First-principles data

HSE06 run on AgAuPdSn (space group P3m1) (remark: doubtful: it includes the strain energy of another functional's geometry) finished: E_f = -0.12 eV/atom
r²SCAN run on CsIrP4O12 (space group P21) finished: E_f = -2.09 eV/atom
PET-OMAD-S (machine-learned potential) run on Mg₄VSbAs₆ (space group Cm, #8) finished: E_f = -0.18 eV/atom
HSE06 run on ordered NiGe₀.₅Si₀.₅ (space group Pmn2₁, #31) (remark: doubtful: it includes the strain energy of another functional's geometry) finished: E_f = -0.43 eV/atom
BEEF-vdW run on In2Ga2AlAs5 (space group R3m) finished: E_f = -0.30 eV/atom
r2SCAN+U run on LaMnO3 (space group P4/mbm) finished: E_f = -2.98 eV/atom [experiment: LaMnO3 (Pnma): formation enthalpy -1425 kJ/mol (298.15 K, experimental standard enthalpy)]
HSE06 run on ordered Mg₀.₂Hg₀.₄Zn₀.₄S (space group C222₁, #20) finished: E_f = -0.76 eV/atom
HSE06 run on ordered Cs₀.₅Rb₀.₅InBr₂ (space group C2, #5) (remark: doubtful: it relaxed to a cell whose proportions differ from the given one's by over 8%) finished: E_f = -1.34 eV/atom
r2SCAN+rVV10 run on Cs₂BaU₂Se₇ (space group I4/mmm, #139) finished: E_f = -1.61 eV/atom
r2SCAN+U run on Co₂Fe₃Ti(PO₄)₆ (space group R3, #146) finished: E_f = -2.25 eV/atom
r²SCAN run on CoRhIr₂ (space group Cm, #8) finished: E_f = 0.01 eV/atom
r2SCAN+U run on MgCrO₄ (magnesium chromate(VI)) (space group Cmcm, #63) finished: E_f = -2.21 eV/atom [experiment: MgCrO4 (phase not stated): formation enthalpy -318.3 kcal/mol]
HSE06 run on CaScS₂ (space group P6₃/mmc, #194) (remark: doubtful: it includes the strain energy of another functional's geometry) finished: E_f = -2.09 eV/atom
r2SCAN+rVV10 run on RbSO₂Br (space group Pmmn, #59) finished: E_f = -1.49 eV/atom
r²SCAN run on Mg2AuAs (space group Amm2) finished: E_f = -0.53 eV/atom
r²SCAN run on Na4Ru(NO2)6·H2O (space group C2/c) finished: E_f = -0.87 eV/atom
r2SCANh run on Mg₁₁Ni₂₄VO₃₆ (space group Cmmm, #65) finished: E_f = -1.98 eV/atom
r²SCAN run on SmPdSn (space group Pnma) finished: E_f = -0.99 eV/atom
PBEsol run on ordered Ti₂In₀.₅Ga₀.₅ (space group C2/m, #12) finished: E_f = -0.28 eV/atom
HSEsol run on InSbS₄ (space group P2/m, #10) finished: E_f = -0.34 eV/atom
HSE06 run on PdGe2 (space group Pnnm) finished: E_f = -0.28 eV/atom
r²SCAN run on Ti₆Co₇Al₁₇ (space group Fm-3m, #225) finished: E_f = -0.53 eV/atom
LDA run on ZrNbSe₄ (space group I-4m2, #119) finished: E_f = -0.90 eV/atom
PET-OMAD-S (machine-learned potential) run on Ba3Y (space group Pmm2) finished: E_f = 0.17 eV/atom